Simulation summary

* Al2 C2 Nb1 Zr3 (space group P3m1, No. 156): r2SCAN meta-GGA states at the Fermi level per eV per atom of its element (Zr 4d) 0.54, states at the Fermi level per eV per atom of its element (Nb 4d) 0.76, states at the Fermi level per eV per atom of its element (Al 3p) 0.16, states at the Fermi level per eV per atom of its element (C 2p) 0.038
* Al3 Pd1 Sr2 (space group P$\bar{6}$m2, No. 187): HSE06 hybrid DFT elastic constant C33 37.35 GPa, elastic constant C44 26.49 GPa, highest zone-centre vibration of the computed cell 355.7 cm⁻¹, Poisson's ratio (Hill average) 0.316, longitudinal speed of sound in a polycrystal 4.219 km/s, transverse speed of sound in a polycrystal 2.190 km/s
* GdScV2O8 (space group I-4m2): r2SCAN meta-GGA effective density of valence states at 300 K 3.6e+20 per cm³, distance to the next valence band of its spin 0.01 eV, distance to the valence top of the other spin 0.01 eV
* BaGe7P12 (space group R-3), holes: HSE06 + spin-orbit coupling Seebeck coefficient at 900 K (doping 1e+18 per cm³) 696 μV/K, Seebeck coefficient at 900 K (doping 1e+19 per cm³) 498 μV/K, Seebeck coefficient at 900 K (doping 1e+20 per cm³) 304 μV/K, Seebeck coefficient at 900 K (doping 1e+21 per cm³) 128 μV/K
* MgV6O15 (space group Cm): r²SCAN+U elastic constant (C11) 75.9 GPa, elastic constant (C12) 49.9 GPa, elastic constant (C13) 37.5 GPa, elastic constant (C22) 246 GPa, elastic constant (C23) 77.0 GPa, elastic constant (C33) 153 GPa
* In1 Pt2 Y2 (space group P4/mbm, No. 127), v$_{\mathrm{Y}}$ (q = 0): r2SCAN meta-GGA change of the net moment by a vacancy 0.00 μB
* ZrNb5N6 (space group R32): r2SCAN meta-GGA volume 11.1 Å³/atom
* Hf2TaVGe2 (space group Immm): r2SCAN meta-GGA volume 17.2 Å³/atom
* Ag1 Au1 Bi2 Rb4 (space group C2/m, No. 12): r²SCAN+rVV10 electron mass (at 9° from [101]) 0.20 m_e, electron mass (at 20° from [10−1]) 0.26 m_e, electron mass (along b) 0.29 m_e
* Mn1 O4 V1 (space group Pmc2$_1$, No. 26): CHGNet 0.3.0 (machine-learned potential) lowest optical phonon at the zone centre (negative if imaginary) -109.6 cm⁻¹
* lutetium vanadate (LuVO$_4$) (space group Cmcm, No. 63): r2SCAN meta-GGA shear modulus 42.4 GPa, Young's modulus 108 GPa, Poisson ratio 0.28, density 5.61 g/cm³, hydrostatic bulk modulus 73.4 GPa, universal anisotropy index 0.82 [experimental value: LuVO4 (I41/amd): bulk modulus = 147 GPa (powder, high-pressure X-ray diffraction in methanol-ethanol); LuVO4 (zircon type, I41/amd): density = 6.23 g/cm³]
* Ag3 Al4 Ba2 In1 (space group P$\bar{4}$m2, No. 115): r2SCAN meta-GGA formation energy -0.26 eV/atom